film of monoclinic LuNbO4 (010) on monoclinic BiVO4 (010) by r2SCAN+rVV10 -> work of separation per unit area 1.90 J m-2, minimum distance across the interface d_min 2.32 Å, interface dipole Δ -0.212 eV
monoclinic thallium chromium telluride Tl2Cr3Te6 [C2/m] by r2SCAN+rVV10 -> Js 0.31 T, spin polarization at EF 35 %
CsPdP4O12 [P21] by r2SCAN -> energy above the hull (EAH) 0.0 meV atom⁻¹, cohesive energy 4.97 eV atom⁻¹, ρ_calc 3.51 g/cm³
SrCa4O5 [C2/m] by r2SCAN -> r2SCAN λep at 0.1 e⁻/atom doping 0.26, logarithmic average phonon frequency ω_log at a doping of 0.1 electrons per atom in r2SCAN 33.6 meV, anisotropic Tc at a doping of 0.1 electrons per atom (r2SCAN) 0.0 K, SC transition temperature (r2SCAN, electron-doped, 0.1 e⁻/atom) 0.0 K
chalcopyrite magnesium silicon nitride [I-42d], pressurized to 5 GPa by PET-MAD-S 1.6+D3(BJ) (machine-learned potential) -> softest optical mode frequency at q = 0 (negative if unstable) 303.1 cm⁻¹, mean phonon thermal conductivity κph at a temperature of 300 K 65.56 W/(m·K), basal-plane (⊥ c) lattice thermal conductivity at T = 300 K 68.37 W/(m·K), κL,c(300 K) 59.95 W/(m·K), isotopically pure lattice thermal conductivity κ_pure at 300 K, averaged over x, y and z 69.92 W/(m·K); vs measured: MgSiN2 (Pna21) at ambient pressure: thermal conductivity = 21.9 W/(m K) (ceramic), thermal conductivity = 23 W/(m K) (polycrystal, 300 K)
La3VO6 [Cmc21] by r2SCAN+U and HSE06 -> total (electronic + ionic) dielectric constant 20
rhombohedral cesium indium bromide CsInBr2 [R-3m] by r2SCAN -> unit cell dimension a 4.955 Å, c-axis lattice parameter 23.92 Å, ρ_calc 3.991 g/cm³, ⟨dNN⟩ 3.432 Å
monoclinic strontium titanium oxide Sr2Ti6O13 [C2/m], inner-shell 3d5/2 electrons of Sr atoms by HSE06 -> EB measured from E_VBM 133.22 eV
triclinic thallium mercury technetium chloride Tl2HgTcCl8 [P-1] by r2SCAN+rVV10 -> electron effective mass at 6° from [1−10] 9.5 m_0, effective mass of electrons at an angle of 17° to the normal of the ab plane 24 m_0
cesium erbium cadmium telluride CsErCdTe3 [Cmcm], substitutional iron on the erbium site, in the growth limit that most favours this defect by r2SCAN+rVV10 with HSE06 band edges -> formation energy in the +1 charge state with the Fermi level at the valence band maximum 1.29 eV, formation energy in the 0 charge state with the Fermi level at the valence band maximum 1.27 eV, formation energy in the -1 charge state with the Fermi level at the valence band maximum 1.93 eV, formation energy in the -2 charge state with the Fermi level at the valence band maximum 4.13 eV
orthorhombic bismuth manganese aluminum oxide BiMnAlO5 [Pbam] by r2SCAN+U -> Vzz(Bi) -5.53 ×10²¹ V/m², EFG asymmetry (Bi) 0.69, Bi quadrupolar coupling constant CQ (absolute value) 56.4 MHz, frequency of the uppermost Bi NQR line 9.03 MHz, Vzz(Mn) -2.91 ×10²¹ V/m², EFG asymmetry (Mn) 0.20
monoclinic MoNi4Ru intermetallic [C2/m] by r2SCAN -> Mo 4d PDOS per atom integrated over occupied states 5.3, centre of gravity of the occupied Mo 4d states with respect to the Fermi energy -3.53 eV, Ni 3d PDOS per atom integrated over occupied states 8.8, centre of gravity of the occupied Ni 3d states with respect to the Fermi energy -2.29 eV, Ru 4d PDOS per atom integrated over occupied states 7.3, centre of gravity of the occupied Ru 4d states with respect to the Fermi energy -3.38 eV
tetragonal Cr4MnAl intermetallic [P4/mmm] by r2SCAN -> mean ε2 over 800–2500 nm (interband only, no Drude term) 21
tetragonal As2 Ba2 O1 Zn2 [I4/mmm] by HSE06 -> softest optical mode frequency at q = 0 (negative if unstable) -40.68 cm⁻¹
orthorhombic Ce4 N2 Se3 [Pnma] by r2SCAN -> effective electron mass in the c direction 2.1 m_0, electron effective mass me* along the b direction 2.3 m_0, electron effective mass along the a axis 3.3 m_0
monoclinic Ge1 Li1 S3 Sc1 [P2_1/m] by r2SCAN+rVV10 -> Sc quadrupolar coupling constant CQ (absolute value) 2.02 MHz, frequency of the uppermost Sc NQR line 0.432 MHz, Vzz(Ge) -7.13 ×10²¹ V/m², EFG asymmetry (Ge) 0.18, Ge quadrupolar coupling constant CQ (absolute value) 33.8 MHz, frequency of the uppermost Ge NQR line 5.62 MHz
monoclinic La3In2Ga4 intermetallic [C2/m] by r2SCAN -> volume 26 Å³/atom
BaH2TeO2F4 [Pmn21] by r2SCAN -> C44 8.8 GPa, C55 16.5 GPa, C66 12.9 GPa
tetragonal rubidium manganese phosphide RbMnP [P4/nmm] by r2SCAN+rVV10 and HSE06 -> clamped-ion dielectric permittivity ε(∞) 6.46, ionic permittivity 3.03, refractive index 2.54, birefringence Δn 0.424, sub-bandgap reflectance 0.189, electronic part of the polarisability (αel) 11.1 Å³ per formula unit
orthorhombic Al2 F6 K1 O6 Rb1 Ta2 [Imm2] by r2SCAN -> volume 14 Å³/atom
CaLaPt [Amm2] by r2SCAN -> absorption cross section per particle volume (C_abs/V) for a small sphere immersed in water, 400 to 700 nm 28 μm²/μm³, absorption cross section per particle volume (C_abs/V) for a small sphere immersed in water, 700 to 1350 nm 7.2 μm²/μm³
trigonal calcium copper sulfide CaCu2S2 [P-3m1], p-type conduction by r2SCAN + SOC -> Seebeck coefficient at 900 K and a carrier concentration of 1e+18 cm⁻³ 751 μV K⁻¹, Seebeck coefficient at 900 K and a carrier concentration of 1e+19 cm⁻³ 553 μV K⁻¹, Seebeck coefficient at 900 K and a carrier concentration of 1e+20 cm⁻³ 357 μV K⁻¹, Seebeck coefficient at 900 K and a carrier concentration of 1e+21 cm⁻³ 177 μV K⁻¹
rhombohedral SrIrCuZn intermetallic [R3m], [1-100] axis strained uniaxially by -1% by r2SCAN -> softest optical mode frequency at q = 0 (negative if unstable) 62.66 cm⁻¹
orthorhombic strontium nickel plutonium sulfide SrNiPuS3 [Cmcm] by r2SCAN -> centre of gravity of the occupied S 3p states with respect to the Fermi energy -3.90 eV